Simulation summary

| crystal | space group | case | method | result | experimental value |
|---|---|---|---|---|---|
| SrIrPdGe2 | P4/nmm | - | DFT (r2SCAN) | width of hyperbolic range 0.00 eV; mean interband ε2 from 800 to 2500 nm 42 | - |
| Rh2ZnAl | P4/mmm | - | DFT (r2SCAN) | width of hyperbolic range 0.00 eV; mean interband ε2 from 800 to 2500 nm 16 | - |
| Bi6GeTe10 | R-3m | - | r2SCAN+rVV10 | energy above hull 7 meV/atom; cohesive energy 2.85 eV/atom; density 7.49 g/cm³; formation energy with spin-orbit coupling -0.170 eV/atom | density = 7.769 g/cm³ (trigonal, calculated from lattice parameters), formation enthalpy = -312.8 kJ/mol (powder, 298 K, EMF of concentration cells) |
| trigonal Se(10-10)/hexagonal WS2(0001) stack | - | - | r2SCAN+rVV10 with HSE06 band edges | valence offset (film less substrate) 0.14 eV; conduction offset (film less substrate) 0.21 eV | - |
| LiNbOsGe | F-43m | - | hybrid DFT (HSE06) | calculated least direct gap 2.04 eV; calculated band gap with spin-orbit coupling 0.85 eV; calculated least direct gap with spin-orbit coupling 1.87 eV | - |
| CdBeSe2 | I-42d | holes | r2SCAN + SOC | highest power factor over relaxation time (300 K) 7.9 ×10¹⁰ W/(m K² s); highest power factor over relaxation time (600 K) 26 ×10¹⁰ W/(m K² s); highest power factor over relaxation time (900 K) 44 ×10¹⁰ W/(m K² s) | - |
| La4Ga2Pb3Ge3 | C2 | - | DFT (r2SCAN) | lowest optical phonon at the zone centre (negative if imaginary) -28.68 cm⁻¹ | - |
| YSc3Te6 | P2_1/m | - | r2SCAN+rVV10 | mean Bader basin volume (Y) 16.4 Å³; mean Bader basin volume (Sc) 12.0 Å³; mean Bader basin volume (Te) 39.6 Å³ | - |
| Ba2GaRhSe5 | P-1 | - | DFT (r2SCAN) | energy of formation -1.35 eV per atom | - |
| C12H10N2O3 | P-1 | - | r2SCAN+rVV10 | mean Bader charge (C) 0.18 e; mean Bader charge (H) 0.10 e; mean Bader charge (O) -0.73 e; mean Bader charge (N) -0.49 e | - |
| Y3VPt12 | P4/mmm | - | DFT (r2SCAN) | field gradient Vzz (V) -3.23 ×10²¹ V/m²; field gradient's asymmetry (V) 0.00; quadrupole coupling size (V) 4.06 MHz; highest NQR line (V) 0.871 MHz | - |
| Ca2GaAlO5 | Cmc2_1 | - | DFT (r2SCAN) | energy above hull 64 meV/atom; cohesive energy 5.67 eV/atom; density 4.24 g/cm³ | - |
| (100) TaTe4 surface | P4/mcc | Te termination above Te and Ta | r2SCAN+rVV10 | surface energy 0.24 J/m² | - |
| Ca5(BO3)3F | Cm | S on F's site | r2SCAN with HSE06 band edges | transition level above valence band (+1/0) 1.53 eV; transition level below conduction band (+1/0) 4.51 eV; transition level above valence band (0/-1) 1.72 eV; transition level below conduction band (0/-1) 4.32 eV | - |
| Hf2PtNiGe2 | R3m | - | CAM-B3LYP | lowest optical phonon at the zone centre (negative if imaginary) 90.30 cm⁻¹ | - |
| MgHfRuAu | F-43m | - | BEEF-vdW | lowest optical phonon at the zone centre (negative if imaginary) 114.8 cm⁻¹ | - |